First-principles data

When GaAl5PAs5 (P3m1, #156) (-2.4% biaxial strain in the (0001) plane) is calculated with DD-r²SCANH, the calculated Eg (direct) is 2.668 eV.
In the lab, CaO (Fm-3m) shows a highest zone-centre phonon of 311 cm⁻¹. When rock salt CaO is calculated with PBE+D3 (remark: without LO-TO splitting), the maximum zone-center phonon frequency (no LO-TO splitting) is 276 cm⁻¹.
When Ti3Cu2 (I4/mmm, #139) is calculated with r2SCAN, the bulk elastic modulus is 134 GPa.
We ran r2SCAN on a (001) film of AuBi (about 12 Å thick) and found that its WF is 4.53 eV.